{"formula": "CuBe2 (cubic, Fd-3m, Z = 8)", "source": "experimental", "cell volume [Å³]": 210.9}
{"formula": "C14H13Si (P-1, 56 atoms per cell, 296 K, diffraction)", "source": "experimental", "cell volume [Å³]": 617.4}
{"formula": "BaMn3P3O12 (Imma, Z = 4, 296 K, diffraction)", "source": "experimental", "cell volume [Å³]": 969.4}
{"formula": "Co2AsHO5 (Pnnm, 36 atoms per cell, 293 K, diffraction)", "source": "experimental", "cell volume [Å³]": 427.8}
{"formula": "La4Os6O19 (La4Re6O19 type, I23, Z = 2, X-ray diffraction)", "source": "experimental", "cell volume [Å³]": 741.2}
{"formula": "Mn2GeO4 (Pbam, Z = 2, X-ray diffraction)", "source": "experimental", "cell volume [Å³]": 143.8}
{"formula": "TiFe2 (C14, P63/mmc, Z = 4)", "source": "experimental", "cell volume [Å³]": 154.6}
{"formula": "Eu2Ru2O7 (Fd-3m, 88 atoms per cell, X-ray diffraction)", "source": "experimental", "cell volume [Å³]": 1078}
{"formula": "Bi (R-3m, hexagonal axes, 6 atoms per cell, single crystal)", "source": "experimental", "cell volume [Å³]": 213.8}
{"formula": "Y3Ga5O12 (garnet, Ia-3d, 160 atoms per cell)", "source": "experimental", "cell volume [Å³]": 1847}
{"formula": "Nb5Ga4 (P63/mcm, Z = 2, diffraction)", "source": "experimental", "cell volume [Å³]": 298.7}
{"formula": "Tl2SiF6 (J1_1 (K2PtCl6 type), Fm-3m, Z = 4, diffraction)", "source": "experimental", "cell volume [Å³]": 636.1}
{"formula": "MoTe2 (2H, P63/mmc, 6 atoms per cell, literature diffraction data)", "source": "experimental", "cell volume [Å³]": 149.8}
{"formula": "S (P21/c, 28 atoms per cell, diffraction)", "source": "experimental", "cell volume [Å³]": 683.4}
{"formula": "AuLiSb (ordered ternary Zintl phase, fcc, F-43m, Z = 4)", "source": "experimental", "cell volume [Å³]": 253.4}
{"formula": "CuH3C4I2N2 (P21/c, 48 atoms per cell, 293 K, diffraction)", "source": "experimental", "cell volume [Å³]": 773.8}
{"formula": "PuSiO4 (α, tetragonal, I41/amd, 24 atoms per cell)", "source": "experimental", "cell volume [Å³]": 296.6}
{"formula": "SrCd2Ge2 (I4/mmm, Z = 2, diffraction)", "source": "experimental", "cell volume [Å³]": 241.8}
{"formula": "TiRhSn (MgAgAs type, F-43m, 12 atoms per cell)", "source": "experimental", "cell volume [Å³]": 228.1}
{"formula": "C14H8N2Se3 (Pca21, Z = 4, 296 K, diffraction)", "source": "experimental", "cell volume [Å³]": 1368}
{"formula": "SiO2 (α-quartz, P3121, Z = 3)", "source": "experimental", "cell volume [Å³]": 113}
{"formula": "Na (bcc, Im-3m, 2 atoms per cell, 298 K)", "source": "experimental", "cell volume [Å³]": 78.95}
{"formula": "Rh (fcc, Fm-3m, 4 atoms per cell)", "source": "experimental", "cell volume [Å³]": 55.05}
{"formula": "In2Ni3Se2 (R-3m, hexagonal axes, Z = 3, 295 K, powder XRD)", "source": "experimental", "cell volume [Å³]": 363.6}
{"formula": "CaMg2Bi2 (P-3m1, 5 atoms per cell, 173 K, diffraction)", "source": "experimental", "cell volume [Å³]": 147.8}
{"formula": "NaNdS2 (α-NaFeO2 type, R-3m, hexagonal axes, Z = 3, X-ray diffraction)", "source": "experimental", "cell volume [Å³]": 289.7}
{"formula": "CoSb (NiAs type, P63/mmc, Z = 2)", "source": "experimental", "cell volume [Å³]": 67.32}
{"formula": "Cu3AsS4 (luzonite, I-42m, 16 atoms per cell, synthetic)", "source": "experimental", "cell volume [Å³]": 292.9}
{"formula": "MgIn2S4 (spinel, Fd-3m, 56 atoms per cell)", "source": "experimental", "cell volume [Å³]": 1228}
{"formula": "CrSb2 (Pnnm, 6 atoms per cell, powder, X-ray diffraction)", "source": "experimental", "cell volume [Å³]": 135.4}
{"formula": "Ti5Si3 (D8_8, P63/mcm, Z = 2)", "source": "experimental", "cell volume [Å³]": 246.4}
{"formula": "TeF6 (cubic, Im-3m, 14 atoms per cell)", "source": "experimental", "cell volume [Å³]": 253.6}